Simulation summary

1. tetragonal Sr-Mg-Zn compound SrMg8Zn4 (I4/mmm): r2SCAN electrons outside the atoms per formula unit 0.76
2. ZrPdGe (Pnma), holes: r2SCAN + spin-orbit coupling (remark: The undoped crystal's own electrons and holes change the coefficient by 10 μV/K or more up to 10²⁰ per cm³ at 300 K, up to 10²¹ at 600 K and up to 10²¹ at 900 K, and the second set's often at heavier doping and lower temperature too. Those values, of which some even have their sign reversed, hang on the overlap, and on giving electrons and holes the same relaxation time. HSE06 gives these bands no gap) Seebeck coefficient at 900 K (doping 1e+18 per cm³) -23 μV/K, Seebeck coefficient at 900 K (doping 1e+19 per cm³) -22 μV/K, Seebeck coefficient at 900 K (doping 1e+20 per cm³) -11 μV/K, Seebeck coefficient at 900 K (doping 1e+21 per cm³) 67 μV/K
3. hexagonal lutetium osmium boride (LuOs3B2) (P6/mmm): r2SCAN reflectance (450 nm) 39 %, reflectance (550 nm) 51 %, reflectance (633 nm) 61 %, reflectance (650 nm) 61 %
4. CrSnSbO6 (P42nm): r2SCAN+U sizes of spin moments (with spin-orbit coupling, Cr) 2.45 μB
5. FePd8Au2 (C2/m): r2SCAN resistivity times mean free path along worst axis 15.3 ×10⁻¹⁶ Ω m², spin polarisation of current 54 %
6. monoclinic K-Pb compound K4Pb9 (P21/m): r2SCAN electrons per atom (filled shells, K 3p) 6.0, band centre from the valence band top (filled shells, K 3p) -15.81 eV, electrons per atom (filled shells, Pb 6s) 1.7, band centre from the valence band top (filled shells, Pb 6s) -8.34 eV, electrons per atom (filled shells, Pb 6p) 2.5, band centre from the valence band top (filled shells, Pb 6p) -2.18 eV
7. cubic Hf-Fe compound HfFe5 (F-43m), pressurized to 7.5 GPa: r2SCAN lowest optical phonon at the zone centre (negative if imaginary) 174.2 cm⁻¹
8. Heusler ScCu2In (Fm-3m), +2% biaxial strain in the (001) plane: HSE06 volume 16.7 Å³/atom [measured: unstrained ScCu2In (Fm-3m): volume 16.09 Å³/atom (diffraction)]